DFT results

* layered CoLiO2 (space group R-3m), at 300 K: r2SCAN+U κ$_L$ along a in a single 100 nm grain 30 W/mK, κ$_L$ along b in a single 100 nm grain 30 W/mK, c-axis lattice thermal conductivity of a single 100 nm grain 4.9 W/mK
* Cs2ZnBr4 (space group P21/m): HSE06 hybrid DFT calculated energy gap 5.02 eV
* Tc$_2$Ti$_{15}$Ca$_{15}$O$_{48}$ (space group No. 1): r2SCAN meta-GGA (remark: the magnetic order is undecided) net magnetic moment μ 0.03 μ_B/atom
* Ga$_2$Zn$_2$ZrHf (space group No. 164): r2SCAN meta-GGA electric field gradient V$_{zz}$ at Ga 4.31 ×10²¹ V/m², gallium electric field gradient (EFG) asymmetry parameter 0.00, Ga quadrupolar coupling constant C$_Q$ (absolute value) 17.8 MHz, max. NQR freq. (Ga) 8.90 MHz
* BeSiP2 (space group I-42d): HSE06 with spin–orbit coupling intrinsic σ/τ at 900 K 0.00014 ×10¹⁸ per Ω m s
* Ga27As26N (space group P1), O on As's site, site 1a at 0.87 0.5 0.22, in the growth that favours it most: r2SCAN with HSE06 band edges (remark: further charges may be stable) formation energy with the Fermi level at midgap 1.77 eV
* Ni$_2$Zr$_3$Sc$_3$ (space group No. 38): r2SCAN meta-GGA atomic volume 20.3 Å³/atom
* PtIr$_3$B$_3$ (space group No. 148), Ir-193 Mossbauer data: r2SCAN meta-GGA Ir isomer shift relative to Ir metal 0.02 mm/s
* Cs2KCa2Cl7 (space group I4/mmm): r2SCAN+rVV10 calculated lowest direct bandgap 5.86 eV
* VCrMnS$_4$ (space group No. 8): r2SCAN meta-GGA C$_{44}$ 51.5 GPa, C$_{55}$ 48.9 GPa, C$_{66}$ 53.1 GPa, C$_{15}$ -6.5 GPa, C$_{25}$ -2.5 GPa, C$_{35}$ 7.7 GPa
* Pd$_3$RuLa$_4$ (space group No. 25): r2SCAN meta-GGA shear modulus μ 18.5 GPa, E 50.9 GPa, Poisson's ratio 0.38, mass density 8.11 g/cc, bulk modulus 68.9 GPa, universal elastic anisotropy (A$_U$) 1.1
* MnZnS$_2$ (space group No. 160): r2SCAN meta-GGA effective mass of conduction electrons within the a–b plane 3.6 m_e, effective mass of electrons along the crystallographic c axis 1.2 m_e
* La4BiAs2 (space group Cmcm): r2SCAN+rVV10 electric field gradient V$_{zz}$ at Bi -21.9 ×10²¹ V/m², bismuth electric field gradient (EFG) asymmetry parameter 0.87, Bi quadrupolar coupling constant C$_Q$ (absolute value) 224 MHz, max. NQR freq. (Bi) 34.9 MHz, electric field gradient V$_{zz}$ at As -1.42 ×10²¹ V/m², arsenic electric field gradient (EFG) asymmetry parameter 0.62
* SnAg$_6$Sr$_2$, (10-10) slab, about 10 Å thick (on the ordered crystal's own axes): GGA-PBEsol work function 2.93 eV
* AuPt$_2$B (space group No. 160): r2SCAN meta-GGA worst-axis ρ$_{0λ}$ 18.0 ×10⁻¹⁶ Ω m²
* BiNiLa (space group No. 216): r2SCAN meta-GGA bulk/shear modulus ratio 1.91, longitudinal speed of sound 3.81 km/s, shear-wave speed c$_s$ 2.12 km/s, Debye sound velocity v$_D$ 2.36 km/s, Debye temperature T$_D$ 240 K, minimum phonon thermal conductivity 0.52 W/mK
* NiNbB$_2$ (space group No. 62): r2SCAN meta-GGA Ni quadrupolar coupling constant C$_Q$ (absolute value) 2.54 MHz, max. NQR freq. (Ni) 1.29 MHz
* Y$_{0.9}$La$_{0.1}$O$_{1.5}$/GaN interface: r2SCAN with hybrid band edges (remark: a learned potential made the glass) valence band discontinuity (barrier for holes) 1.00 eV
* Sr3Rh3Zn (space group Cmcm): r2SCAN meta-GGA g(E$_F$) 0.44 per eV per atom
* Al$_2$Ga$_3$ZnAs$_6$ (space group No. 115): r2SCAN, from the optical spectrum plasma frequency of the Drude term 2.29 eV
* Pd$_3$TiSr$_2$Sb$_4$ (space group No. 115): r2SCAN meta-GGA logarithmic volume derivative of the magnetic moment 1.57, bulk modulus 79.5 GPa
* 6H-perovskite Ru$_2$SmBa$_3$O$_9$: r2SCAN meta-GGA heat of formation -2.48 eV atom⁻¹
* Cu2WSe4 (space group P-42m): r2SCAN meta-GGA powder d$_{eff}$ 12.3 pm/V, d$_{max}$ for E(2ω) ∥ E(ω) 16.8 pm/V, Miller coefficient 0.069 pm/V
* Al$_3$FeMn$_2$ (space group No. 123): GGA-PBEsol largest atomic magnetic moment 2.09 μ_B, net magnetization 0.00 T, absolute DOS spin polarization at E$_F$ 0.00 %, magnetic energy difference ΔE = E$_{other}$ − E$_{FM}$ (lowest-energy other order) -21 meV per magnetic atom
* Zn$_2$MgCa$_7$ (space group No. 139): r2SCAN meta-GGA m(Mg) 0.13 μ_B, m(Zn) 0.26 μ_B
* murdochite-type MnMg$_6$O$_8$: r2SCAN+U mean α$_L$ (1000 K) 12.5 ppm/°C, mean α$_L$ (1300 K) 12.6 ppm/°C
* face-centered cubic Pd (100) on top of monoclinic InGa$_3$N$_4$ (010) [wurtzite (11-20)]: r2SCAN+rVV10 (remark: this method failed a lab check: work of separation) W$_{sep}$ 2.51 J/m²
* 1T-ZrS$_2$, lithium interstitial, in the growth that favours it most: r2SCAN+rVV10 with HSE06 band edges formation energy with the Fermi level at midgap -0.63 eV
* (100)-oriented NiPd$_2$Pt$_2$Fe$_4$ surface (space group No. 12), 10.7 Å film: GGA-PBEsol work function 4.58 eV
* MoAg$_2$Te$_4$O$_{12}$ (space group No. 15): r2SCAN meta-GGA per-atom electron population of the occupied Ag(4d) states 9.9, VBM-referenced center of mass of the occupied Ag 4d partial DOS -1.12 eV, per-atom electron population of the occupied Mo(4d) states 3.4, VBM-referenced center of mass of the occupied Mo 4d partial DOS -4.90 eV, per-atom electron population of the occupied Te(5s) states 1.4, VBM-referenced center of mass of the occupied Te 5s partial DOS -8.51 eV
* C$_{10}$H$_{16}$O$_4$S$_2$ (space group No. 2): r2SCAN+rVV10 atomic volume 8.9 Å³/atom; vs lab value: volume = 9.46 Å³/atom (193 K, diffraction)
* double perovskite RuLa$_2$LiO$_6$: r2SCAN meta-GGA Ru–O nearest-neighbor distance 1.95 Å, Li–O nearest-neighbor distance 2.08 Å, La–O nearest-neighbor distance 2.41 Å